Simulation summary

BaBe2P2 (barium beryllium phosphide) in I4/mmm, #139 was studied in optB88-vdW, where its atomic volume equals 18.0 Å3/atom.
CaIn2Se4 (calcium indium selenide) in I422, #97 was studied in BEEF-vdW, where its atomic volume equals 29.3 Å3/atom.
Ca2Sb (calcium antimonide) in P4/nmm, #129 was studied in r2SCAN+rVV10, where its atomic volume equals 30.8 Å3/atom. When Ca2Sb (I4mm) is measured, the volume is 30.04 Å³/atom (diffraction).
C7H6FNO4 in C2/c, #15 was studied in r2SCAN+rVV10, where its atomic volume equals 9.6 Å3/atom. Experimentally, it has a volume of 10.25 Å³/atom (293 K, diffraction).
Rb2SeCl4IBr in I4mm, #107 was studied in r2SCAN meta-GGA, where its atomic volume equals 32.0 Å3/atom.
Within MACE-MPA-0 (machine-learned potential), AlB2-type VB2 is found to have an atomic volume of 7.8 Å3/atom. Experiment gives VB2 (P6/mmm) a volume of 7.93 Å³/atom (295 K, diffraction).
Ta2V3Ru in R-3m was studied in r2SCAN meta-GGA, where its atomic volume equals 15.0 Å3/atom.
Within r2SCAN meta-GGA, RbTlGeO2S in P-1, #2 is found to have an atomic volume of 23.2 Å3/atom.